Calculated properties

Task: estimate the r²SCAN+rVV10 result for AgInTe$_2$ (space group #160).
Answer: bulk modulus 42 GPa
As measured, AgInTe2 (I-42d) has a bulk modulus of 34.01 GPa (powder).

Task: estimate the r²SCAN+rVV10 result for Zn$_3$Al$_2$Ge$_3$P$_8$ (space group #217).
Answer: bulk modulus 84 GPa

Q: What does DFT (r2SCAN) give for ScNi$_2$P$_2$ (space group #62)?
A: The bulk modulus is 150 GPa.

Q: What does DFT (r2SCAN) give for SrRu$_2$B$_2$ (space group #139)?
A: The bulk modulus is 103 GPa.